Computed values

r2SCAN meta-GGA gives hexagonal C2GaGeNb4 (P-6m2, no. 187) an intrinsic London penetration depth from r²SCAN, with any correction for spin-orbit coupling of 56 nm, a ξ_clean (r²SCAN, incl. spin-orbit coupling correction, if any) of 1013 nm, an electron–phonon coupling constant times mean square phonon energy (r2SCAN, including any spin–orbit correction) of 509 meV², a r2SCAN logarithmically averaged phonon energy ħω_log, with the spin-orbit coupling correction if any of 23.5 meV and a Bc(0 K) of 4 mT.
HSE06 with spin–orbit coupling gives holes in K2CdP2O7 (C2/c) a S at carrier concentration 1e+18 cm⁻³ and T = 300 K of 619 μV/K, a S at carrier concentration 1e+19 cm⁻³ and T = 300 K of 422 μV/K, a S at carrier concentration 1e+20 cm⁻³ and T = 300 K of 234 μV/K and a S at carrier concentration 1e+21 cm⁻³ and T = 300 K of 103 μV/K.
r2SCAN+rVV10 gives I4/mmm In(110) on P63/mmc PtSn(10-10) a work of separation per unit area of 1.54 J m-2, a minimum atom–atom distance between film and substrate of 2.70 Å and a contact potential difference Φ(In) − Φ(PtSn) of -0.351 eV.
r2SCAN+U predicts that NaUIBr4 (C2/m) has a volume of 42.6 Å³ per atom.
r2SCAN meta-GGA predicts that hexagonal B2Co3Ho (P6/mmm, no. 191) has a Δa/a (%) per 1% ΔV/V of 0.32 and a percent c-axis strain at 1% volumetric strain of 0.36.
r2SCAN+rVV10 gives a film of cubic RbCl(100) on tetragonal SnO2(110) a work of separation per unit area of 0.446 J m-2, a minimum atom–atom distance between film and substrate of 2.95 Å and an interface dipole of -0.909 eV.
r2SCAN meta-GGA gives orthorhombic Cu5Pd6Zn (Cmmm, no. 65) an electronic density of states at the Fermi level N(EF) of 0.24 per eV per atom.
Measurements on Co3Si (phase not stated) find a band gap of 0 eV (metallic, no gap). HSE06 hybrid DFT gives orthorhombic Co3Si (Pmmn, no. 59) a calculated energy band gap of 0.00 eV.
r2SCAN meta-GGA predicts that Sr6Sn2Si (P-62m) has a Sn 5s orbital occupancy per atom of 1.7, a centre of gravity of the occupied Sn 5s states with respect to the Fermi energy of -6.77 eV, a Sn 5p orbital occupancy per atom of 4.4, a centre of gravity of the occupied Sn 5p states with respect to the Fermi energy of -1.30 eV, a Si 3p orbital occupancy per atom of 4.4 and a centre of gravity of the occupied Si 3p states with respect to the Fermi energy of -1.67 eV.
r2SCAN+rVV10 shifted to the HSE06 gap predicts that triclinic C20H14MnO10 (P-1, no. 2) has a calculated absorption onset energy minus bandgap of 0.03 eV, a direct optical absorption coefficient α at λ = 589 nm of 0.00 per μm and a η_max of an ideal 0.5 μm thick solar cell (direct transitions only) of 7.9 %.
r2SCAN meta-GGA gives amorphous Co69Fe17Ta14 (remark: a learned potential made the glass; some cells are partly ordered) a mass density of 10.4 g/cm^3.
r2SCAN-L predicts that orthorhombic CGeSi2 (Pmc2_1, no. 26) has a volume of 15.0 Å³ per atom.
r2SCAN meta-GGA predicts that hexagonal BLuPt2 (P6_222, no. 180) has a plasma frequency ωp of 1.57 eV, an RMS Fermi velocity of 2.67 ×10⁵ m/s, an electrical resistivity times electron MFP of 60.3 ×10⁻¹⁶ Ω m², a lowest free-carrier plasma energy of 1.41 eV, a max. plasma freq. of 1.84 eV and a product of resistivity and electron mean free path along the most favourable axis of 51.7 ×10⁻¹⁶ Ω m².
r2SCAN+U+rVV10 gives monoclinic Cl8Mn3Tl2 (C2/m, no. 12) a root-mean-square displacement of chlorine atoms along a at 298 K of 0.165 Å, a √⟨u_b²⟩ of Cl at 298 K of 0.156 Å and a Cl c-axis RMS displacement at 298 K of 0.156 Å.
In the lab, Pd3Ti (Pm-3m) shows a = 3.82 Å (diffraction). r2SCAN meta-GGA predicts that L12 Pd3Ti (Pm-3m, no. 221) has a unit cell dimension a of 3.893 Å.
r2SCAN meta-GGA predicts that the (101) surface of V5SiB2 (I4/mcm) (ending in half a plane of V over Si and, on the other side, ending in half a plane of V over B, V and V) has a mean surface energy γ of 3.60 J m-2 and a mean direction-averaged surface stress (tensile positive) of 2.3 N/m.
HSE06 hybrid DFT predicts that orthorhombic Na3B5O9·H2O (Pca2_1, no. 29) has a calculated direct band gap of 6.55 eV and a calculated E_gap with SO coupling of 6.55 eV.
r2SCAN+rVV10 predicts that a film of monoclinic Nb6C5(110) on trigonal Ge2Sb2Te5(0001) (remark: this method failed a lab check: work of separation) has a work of separation per unit area of 1.73 J m-2.
r2SCAN meta-GGA gives ZnTaO3F (P-1) a strongest infrared line wavenumber of 570 cm⁻¹, an integrated intensity of the strongest infrared absorption band of 1310 km/mol, a total infrared intensity of 4859 km/mol and a highest infrared-active longitudinal optical mode frequency of 1015 cm⁻¹.
LDA+SOC predicts that orthorhombic Hf2Ir6Sc3Ta (Cmmm, no. 65) has a volume of 16.1 Å³ per atom.
r2SCAN+rVV10 with HSE06 band edges gives Li incorporated on the Mg sublattice in trigonal BaMg2Sb2 (P-3m1, no. 164) (at the allowed chemical potentials that minimize its formation energy) an energy of formation for net charge 0 with the electron chemical potential at the VBM of 0.89 eV and an energy of formation for net charge -1 with the electron chemical potential at the VBM of 0.92 eV.
DFT (PBEsol) gives tetragonal Mg4SSe2Te (P-4m2, no. 115) (+1.6% axial strain in the [110] direction) a lowest q = 0 optical phonon frequency ν_opt (minus sign if imaginary) of 47.91 cm⁻¹, a mean electronic dielectric constant ε∞ of 4.929 and a direction-averaged n(0) of 2.220.
r2SCAN with HSE06 band edges gives a S antisite on the Cd site in tetragonal BeCdS2 (I-42d, no. 122) an emission FWHM at 300 K for hole capture in charge state -1 of 0.57 eV.
r2SCAN meta-GGA predicts that orthorhombic CoIrMn6 (Cmmm, no. 65) has an elastic shear modulus of 51.7 GPa, a Young's modulus of 132 GPa, a Poisson's ratio of 0.27, a ρ of 8.87 g/cm^3, an incompressibility K of 81.0 GPa and a universal anisotropy index A^U of 19.
GLLB-SC predicts that tetragonal AgAuS4SiZn (I-4, no. 82) ((001) in-plane biaxial strain of +1%) (remark: doubtful) has an orientationally averaged effective hole mass (harmonic average) of 1.047 m_0.
r2SCAN+U gives trigonal Ba3NpO9Pu2 (P-3m1, no. 164) a maximum local spin magnetic moment μ_spin within a sphere of 3.55 Bohr magnetons.
r2SCAN+rVV10 predicts that a film of orthorhombic HfTe5(010) on orthorhombic ZrTe5(010) has a work of separation per unit area of 0.276 J m-2, a minimum atom–atom distance between film and substrate of 4.19 Å and a contact potential difference Φ(HfTe5) − Φ(ZrTe5) of 0.00768 eV.
r2SCAN meta-GGA gives the (10-12) surface of YAuGe (P63mc) (ending in Ge over Au and 2 Y) an electron work function of 4.06 eV.
r2SCAN+rVV10 gives Ba4In2O (I41/amd) an elongation of the equilibrium crystal habit of 1.11, a flatness of the Wulff polyhedron of 1, a fractional area of the dominant set of symmetry-equivalent faces on the Wulff polyhedron of 38 %, a Wulff-shape surface energy Σγ_hkl A_hkl/ΣA_hkl of 0.62 J m-2, a formation energy ΔEf for a 5 nm crystallite of -1.033 eV atom⁻¹ and a particle sphericity from the Wulff construction of 0.96.
r2SCAN+rVV10 gives monoclinic MnNi2Te6 (C2/m, no. 12) an average Bader volume per Ni atom of 12.2 Å^3, an average Bader volume per Mn atom of 12.2 Å^3 and an average Bader volume per Te atom of 31.2 Å^3.
r2SCAN meta-GGA gives a (010)-oriented surface of marcasite-type OsTe2 (film 16.0 angstroms in thickness) an average nearest-neighbour interatomic distance of 2.608 Å, a distance between the top and bottom atomic planes of the slab of 14.70 Å and a closest atom–atom distance of 2.508 Å.
HSE06 hybrid DFT predicts that monoclinic Na2Te4TmY (P2/m, no. 10) (remark: 4f levels left out) has a calculated energy band gap of 1.83 eV.